Calculated properties

We ran vdW-DF-cx on L21 Co₂FeGa and found that its spin moment at the Co site is 1.20 μ_B and its spin moment at the Fe site is 2.76 μ_B.

When CoB [Pnma] is calculated with r2SCAN-L, the spin moment at the Co site is 0.00 μ_B.

When CoPt₃ [Pm3̄m] is calculated with vdW-DF3-opt2, the spin moment at the Co site is 1.96 μ_B and the spin moment at the Pt site is 0.32 μ_B. Experimentally, it has an ordered moment of 1.64 μB (for Co, polarized neutron diffraction) and an ordered moment of 0.26 μB (L1_2 ordered, for Pt, bulk, chemically ordered, polarized neutron scattering).

We ran PBE+U on CoS₂ [Pa3̄] and found that its spin moment at the Co site is 1.24 μ_B. In the lab, it shows an ordered moment of 0.85 μB (for Co, neutron diffraction).